When HP3-SiS2 (lattice fixed to that of GeS2) is calculated with AM05, the calculated E_g is 3.08 eV.

We ran r²SCAN on cubic ReO3 (-2.25% strain applied along the [110] axis) and found that its calculated E_g is 0.00 eV. In experiments on unstrained ReO3 (Pm-3m), the band gap is 0 eV (a metal, no gap).

We ran r²SCAN on fluorite CdF2 [Fm-3m] and found that its calculated E_g is 3.79 eV. In experiments on it, the band gap is 8.0 eV (approximate value).

When ordered GeS0.5Se0.5 [Pmn2_1] is calculated with TASK, the calculated E_g is 1.31 eV. In the lab, GeS0.5Se0.5 (alloy, Pnma) shows a band gap of 1.38 eV (polarised absorption and photoreflectance).